Computed values

Crystal	Space group	Theory	Bulk modulus [GPa]	measured
tetragonal Pd3 Sr1 Y2	P4/mmm, no. 123	r2SCAN meta-GGA	70	-
Rb3In2Sb3	Cmcm	r2SCAN meta-GGA	17	-
trigonal Ca1 Cu2 Ga2 La1	P-3m1, no. 164	r2SCAN meta-GGA	60	-
monoclinic C1 La3 Te1	P2$_1$/m, no. 11	r2SCAN+rVV10	54	-
hexagonal N2 Sc1 Ta1	P6$_3$/mmc, no. 194	r2SCAN meta-GGA	293	-
orthorhombic Sc4 Se1 Te3	Cmmm, no. 65	r2SCAN meta-GGA	71	-
Mg2IrAl3	R-3m	SevenNet-l3i5 (machine-learned potential)	101	-
tetragonal Nb1 O4 Si1	I4$_1$/amd, no. 141	r2SCAN meta-GGA	218	-
LaRh2Si2	P4/nmm	r2SCAN meta-GGA	151	-
orthorhombic Ga2 Sc1	Imma, no. 74	r2SCAN meta-GGA	90	-
tetragonal Cr5 V4 W1	P4/mmm, no. 123	r2SCAN meta-GGA	162	-
tetragonal Hf1 La1 Ni1	P4/nmm, no. 129	PET-OMat-S (machine-learned potential)	77	-
double perovskite La$_2$ZnTiO$_6$	-	r2SCAN meta-GGA	165	-
Eu2Co12P7	P-6	r2SCAN meta-GGA	183	-
orthorhombic Co3 Fe5	Pmmm, no. 47	r2SCAN meta-GGA	200	-
monoclinic Ni2 O7 V2	P2$_1$/c, no. 14	r2SCAN+U	116	-
tetragonal Co1 Fe2 Ge1	P4/mmm, no. 123	r2SCAN meta-GGA	146	-
tetragonal Co1 Ni1 Pt4	P4/mmm, no. 123	MACE-MPA-0 (machine-learned potential)	244	-
HfTiNb2	F-43m	DFT (PBEsol)	141	-
tetragonal Tc1 Zr4	I4/m, no. 87	r2SCAN meta-GGA	108	-
monoclinic Ba2 Co1 F14 Mg1 V2	C2/c, no. 15	r2SCAN+U	68	-
tetragonal In1 Mg1 Y6	P4/mmm, no. 123	r2SCAN meta-GGA	43	-
rhombohedral Ag1 Cr1 Se2	R3m, no. 160	r2SCAN meta-GGA	71	bulk modulus = 57.8 GPa (roughly, at room temperature, from ultrasonic speeds of sound)
half-Heusler LuNiSb	-	DFT (PBEsol)	109	-